ZrFePd6 (P4/mmm) by r²SCAN → 4d-projected local density of states at the Fermi level per eV per zirconium atom 0.31, 3d-projected local density of states at the Fermi level per eV per iron atom 0.27, 4d-projected local density of states at the Fermi level per eV per palladium atom 0.20
Ag2GaBO4 (P1) by r²SCAN → calculated density 6.08 g/cm^3, formation energy ΔE_cp relative to the most competing phases 80 meV per atom, E_coh 4.74 eV atom⁻¹
stibiotantalite (TaSbO4) by HSE → computed VBM–CBM gap 4.21 eV [expt.: band gap 3.7 eV (powder, diffuse reflectance)]
YMg2Ni (Cmcm) by r²SCAN → 4d-projected local density of states at the Fermi level per eV per yttrium atom 0.97, 3d-projected local density of states at the Fermi level per eV per nickel atom 0.39